Computed values

spinel manganous ferrite (#227), start: r²SCAN+U; G0W0@r2SCAN+U; band gap by G0W0 from r2SCAN+U: 1.81 eV; least direct gap within one spin by G0W0 from r2SCAN+U: 1.81 eV; splitting of the conduction edge between the spins by G0W0 from r2SCAN+U: 2.09 eV; splitting of the valence edge between the spins by G0W0 from r2SCAN+U: 1.10 eV; vs experiment: MnFe2O4 (Fd-3m): band gap = 1.5 eV (nanostructure, 6 nm, diffuse reflectance)
BaPdLiIn (#160); PET-MAD-S 1.6 (machine-learned potential); lowest optical phonon at the zone centre (negative if imaginary): 61.16 cm⁻¹